Simulation summary

* Sb2Po2Te [P-3m1, #164]: r2SCAN+rVV10 net magnetization 0.00 μB/atom
* 4H-GeC [P63mc], started as P63mc (form 2): optB88-vdW relative energy vs. the P3m1 polymorph -0.03 meV/atom
* CsCaBr2Cl [Pnma, #62]: GGA-PBE volumetric mass density 3.36 g/cm3, energy relative to the most stable decomposition products 15 meV/atom, cohesive energy Ec 3.46 eV/atom
* Ba2Cu3O4Cl2 [I4/mmm, #139]: r²SCAN shear elastic modulus 26 GPa, modulus of elasticity in tension 69 GPa
* alpha′-NaV2O5: HSE calculated band gap Eg 1.18 eV; vs measured: optical gap = 0.9 eV (single crystal, 300 K, ellipsometry)
* ordered BaZr0.5Ti0.5O3 [Amm2, #38]: GGA-PBE me* 0.69 m_e
* body-centered cubic V: GGA-PBE enthalpy of formation 0.00 eV/atom
* RuIrGe [P4/nmm, #129]: GGA-PBE electronic DOS in a window of about ±0.2 eV centered on the Fermi energy 1.392 states/eV per atom
* ordered Ga0.5Al0.5Sb [P-4m2, #115], +1.5% biaxial strain in the (001) plane: GGA-PBEsol volume 29.4 Å³ per atom
* D022 TaGa3: GGA-PBEsol electrical resistivity at 300 K 27.6 μΩ-cm
* Ti [P6/mmm, #191], +1.5% shear strain between [11-20] and [0001]: PET-MAD-S 1.6 (machine-learned potential) total energy per atom referenced to zero strain 0.682 meV/atom, tangential stress 0.797 GPa
* H3AsO3 [R-3, #148]: r²SCAN enthalpy of formation -1.08 eV/atom
* CaCl2 [Fm-3m, #225]: DD-r2SCANH smallest vertical gap relative to the band gap Eg, both from DD-r2SCANH 0.00 eV
* FeCr3O6 [R-3, #148]: r2SCAN+U energy difference ΔE = E(AFM) − E(FM) with both states in the same structure -101.8 meV per magnetic atom, shift in FM stabilisation energy relative to antiparallel order for each 1% of volume expansion 4.30 meV per magnetic atom, relative volume excess of the ferromagnetic state over the antiparallel spin state 1.17 %, FM/AFM ratio of local magnetic moment magnitudes 1.03, proportion of the energy gain from antiparallel spin ordering removed by expanding the cell volume by 1% 4.2 %, energy of the ferromagnetic state relative to the antiferromagnetic state at the same geometry 102 meV per magnetic atom
* LaPt2B [P6222], no spin: r²SCAN volume 17.7 Å³ per atom; vs measured: LaPt2B (P6222): volume = 17.38 Å³/atom (diffraction)
* Cs2CuAs2O7 [Imm2, #44]: r²SCAN enthalpy of formation -1.51 eV/atom
* hcp Cd: GGA-PBEsol frequency of the lowest Γ-point optical mode (negative values denote imaginary frequencies) 36.87 cm⁻¹
* zinc-blende Sn0.5Ge0.5, +0.8% biaxial strain in the (001) plane: r²SCAN volumetric mass density 5.475 g/cm3, mean distance to the closest neighbouring atom 2.661 angstrom, minimum first-shell coordination distance d_min of Sn 2.661 angstrom, maximum distance from Sn to its first-shell neighbors 2.661 angstrom, ε⊥ (normal to the (001) plane) -0.695 %
* ordered Cs0.5Rb0.5BiO2 [C2, #5]: r²SCAN volumetric mass density 6.29 g/cm3, energy relative to the most stable decomposition products 8 meV/atom, cohesive energy Ec 3.62 eV/atom
* NaTl3Se4 [I422, #97]: a fit to the RPA's screening (on r2SCAN's bands) inverse screening length μ 1.15 Å⁻¹
* InTaOF4 [C2, #5]: HSE calculated band gap Eg 4.08 eV
* LiBeSi2P [P3m1]: r²SCAN enthalpy of formation -0.28 eV/atom
* GeSi2Se4S2 [Fdd2, #43]: GGA-PBE net magnetization 0.00 μB/atom
* rock-salt ScS, +2% biaxial strain in the (111) plane: r²SCAN frequency of the lowest Γ-point optical mode (negative values denote imaginary frequencies) 301.4 cm⁻¹